Computed values

Crystal & Space group & Method & Result & observed \\
\hline
Ti3GaC & Pm-3m, cubic & r²SCAN & shear modulus μ 106 GPa; modulus of elasticity 261 GPa & - \\
ScCuSi2 & Cmcm & r²SCAN & shear modulus μ 58.8 GPa; modulus of elasticity 151 GPa; Poisson's ratio 0.29; theoretical density 4.44 g/cm3; K 115 GPa; Ranganathan–Ostoja-Starzewski anisotropy index 0.22 & - \\
Sc5Co4Ir & P4/mmm, tetragonal & r²SCAN & shear modulus μ 71.0 GPa; modulus of elasticity 176 GPa; Poisson's ratio 0.24; theoretical density 6.91 g/cm3; K 114 GPa; Ranganathan–Ostoja-Starzewski anisotropy index 0.08 & - \\
Mg2Rh3Sn & Cmmm & r²SCAN & shear modulus μ 82.9 GPa; modulus of elasticity 210 GPa; Poisson's ratio 0.26; theoretical density 8.60 g/cm3; K 148 GPa; Ranganathan–Ostoja-Starzewski anisotropy index 0.10 & - \\
Ni7(PO4)6 & P-1, triclinic & r²SCAN+U & shear modulus μ 50 GPa; modulus of elasticity 130 GPa & - \\
La5GeS4 & I4/m, tetragonal & r²SCAN+rVV10 & shear modulus μ 44.0 GPa; modulus of elasticity 112 GPa; Poisson's ratio 0.27; theoretical density 5.64 g/cm3; K 79.6 GPa; Ranganathan–Ostoja-Starzewski anisotropy index 1.6 & - \\
sarcopside-type nickel phosphate & - & r²SCAN+U & shear modulus μ 63.3 GPa; modulus of elasticity 160 GPa; Poisson's ratio 0.26; theoretical density 4.38 g/cm3; K 109 GPa; Ranganathan–Ostoja-Starzewski anisotropy index 0.40 & - \\
Rb2HPO4·2H2O & P2_1/c, monoclinic & r²SCAN & shear modulus μ 8.8 GPa; modulus of elasticity 23.9 GPa; Poisson's ratio 0.36; theoretical density 2.91 g/cm3; K 27.7 GPa; Ranganathan–Ostoja-Starzewski anisotropy index 2.7 & - \\
cubic tricopper arsenide & - & r²SCAN & shear modulus μ 42.0 GPa; modulus of elasticity 112 GPa; Poisson's ratio 0.33; theoretical density 8.04 g/cm3; K 113 GPa; Ranganathan–Ostoja-Starzewski anisotropy index 0.17 & density = 8 g/cm³ (cubic) \\
Ru2Zn6Ga & C2/m, monoclinic & r²SCAN & shear modulus μ 49.9 GPa; modulus of elasticity 134 GPa; Poisson's ratio 0.34; theoretical density 8.91 g/cm3; K 137 GPa; Ranganathan–Ostoja-Starzewski anisotropy index 2.8 & - \\
BaIr4S8 & C2/m, monoclinic & r²SCAN & shear modulus μ 63.2 GPa; modulus of elasticity 161 GPa; Poisson's ratio 0.27; theoretical density 8.03 g/cm3; K 117 GPa; Ranganathan–Ostoja-Starzewski anisotropy index 0.29 & - \\
MnPt2Cu & P4/mmm & r²SCAN & shear modulus μ 81.0 GPa; modulus of elasticity 214 GPa; Poisson's ratio 0.32; theoretical density 15 g/cm3; K 195 GPa; Ranganathan–Ostoja-Starzewski anisotropy index 0.65 & - \\
TiRh5P & P4/mmm & r²SCAN & shear modulus μ 117 GPa; modulus of elasticity 304 GPa; Poisson's ratio 0.30; theoretical density 10.1 g/cm3; K 248 GPa; Ranganathan–Ostoja-Starzewski anisotropy index 0.28 & - \\
La3NiIn11 & P4/mmm & r²SCAN & shear modulus μ 30.6 GPa; modulus of elasticity 78.5 GPa; Poisson's ratio 0.28; theoretical density 7.56 g/cm3; K 59.5 GPa; Ranganathan–Ostoja-Starzewski anisotropy index 0.09 & - \\
NiPt5 & C2/m & r²SCAN & shear modulus μ 83.2 GPa; modulus of elasticity 224 GPa; Poisson's ratio 0.35; theoretical density 19.4 g/cm3; K 246 GPa; Ranganathan–Ostoja-Starzewski anisotropy index 0.36 & - \\
La10Bi8O27 & P1 & r²SCAN & shear modulus μ 29.0 GPa; modulus of elasticity 75.2 GPa; Poisson's ratio 0.30; theoretical density 7.10 g/cm3; K 59.4 GPa; Ranganathan–Ostoja-Starzewski anisotropy index 0.64 & - \\
UWO6 & P4, tetragonal & r²SCAN+U & shear modulus μ 62 GPa; modulus of elasticity 139 GPa & - \\
CuBe4Al & F-43m, cubic & r²SCAN & shear modulus μ 118 GPa; modulus of elasticity 272 GPa & - \\
Nb4AlC2Sb & P-6m2, hexagonal & r²SCAN & shear modulus μ 107 GPa; modulus of elasticity 267 GPa; Poisson's ratio 0.25; theoretical density 7.41 g/cm3; K 179 GPa; Ranganathan–Ostoja-Starzewski anisotropy index 0.18 & - \\
C-type RhP3O9 & - & r²SCAN & shear modulus μ 47.8 GPa; modulus of elasticity 116 GPa; Poisson's ratio 0.21; theoretical density 3.64 g/cm3; K 66.3 GPa; Ranganathan–Ostoja-Starzewski anisotropy index 0.60 & - \\
Y5In2O2 & Imma, orthorhombic & r²SCAN & shear modulus μ 35.3 GPa; modulus of elasticity 91.4 GPa; Poisson's ratio 0.29; theoretical density 5.50 g/cm3; K 74.2 GPa; Ranganathan–Ostoja-Starzewski anisotropy index 0.31 & - \\
Cr5Se8 & C2/m, monoclinic & r²SCAN & shear modulus μ 34.0 GPa; modulus of elasticity 85.2 GPa; Poisson's ratio 0.25; theoretical density 5.56 g/cm3; K 56.3 GPa; Ranganathan–Ostoja-Starzewski anisotropy index 0.28 & - \\
Sr3LaPd4 & P4/mmm, tetragonal & r²SCAN & shear modulus μ 20.6 GPa; modulus of elasticity 54.1 GPa; Poisson's ratio 0.32; theoretical density 6.76 g/cm3; K 49.0 GPa; Ranganathan–Ostoja-Starzewski anisotropy index 0.47 & - \\
Eu2FeH6 & Fm-3m, cubic & r²SCAN & shear modulus μ 36 GPa; modulus of elasticity 90 GPa & - \\
Sm3Hg8 & R-3m & r²SCAN+rVV10 & shear modulus μ 23 GPa; modulus of elasticity 62 GPa & - \\
Hf4MnFe3 & P4/mmm, tetragonal & r²SCAN & shear modulus μ 73.5 GPa; modulus of elasticity 184 GPa; Poisson's ratio 0.25; theoretical density 12.3 g/cm3; K 124 GPa; Ranganathan–Ostoja-Starzewski anisotropy index 0.11 & - \\
Zr2TaRu5Si2 & P4/mbm, tetragonal & r²SCAN & shear modulus μ 107 GPa; modulus of elasticity 278 GPa; Poisson's ratio 0.30; theoretical density 9.96 g/cm3; K 235 GPa; Ranganathan–Ostoja-Starzewski anisotropy index 0.64 & - \\
calcium hexafluorotitanate & Fm-3m, cubic & r²SCAN & shear modulus μ 25.8 GPa; modulus of elasticity 68.2 GPa; Poisson's ratio 0.32; theoretical density 2.40 g/cm3; K 63.9 GPa; Ranganathan–Ostoja-Starzewski anisotropy index 7.7 & bulk modulus = 29 GPa (powder, 295 K, high-pressure X-ray diffraction) \\
Ti3Ni3PdAs4 & Pm & r²SCAN & shear modulus μ 64.8 GPa; modulus of elasticity 170 GPa; Poisson's ratio 0.31; theoretical density 7.25 g/cm3; K 146 GPa; Ranganathan–Ostoja-Starzewski anisotropy index 0.12 & - \\
ZnGa3ON3 & P1, triclinic & r²SCAN & shear modulus μ 87.9 GPa; modulus of elasticity 226 GPa; Poisson's ratio 0.28; theoretical density 5.98 g/cm3; K 175 GPa; Ranganathan–Ostoja-Starzewski anisotropy index 0.13 & - \\
Ba5Hf4S13 & I4/mmm, tetragonal & r²SCAN+rVV10 & shear modulus μ 40.6 GPa; modulus of elasticity 103 GPa; Poisson's ratio 0.27; theoretical density 5.39 g/cm3; K 74.5 GPa; Ranganathan–Ostoja-Starzewski anisotropy index 0.47 & - \\
V3Ni2Rh3 & Immm & r²SCAN & shear modulus μ 97.6 GPa; modulus of elasticity 257 GPa; Poisson's ratio 0.32; theoretical density 9.44 g/cm3; K 232 GPa; Ranganathan–Ostoja-Starzewski anisotropy index 0.81 & - \\